Simulation summary

BBe2PS6 [C2, monoclinic] was studied in HSEsol, where its calculated band gap equals 3.0 eV.
The (100) surface plane of alpha-P2W (film 11.1 angstroms in thickness) was studied in vdW-DF2, where its calculated band gap equals 0.0 eV. As measured, bulk P2W (Cmc21) has a band gap of 0 eV (a metal, no gap).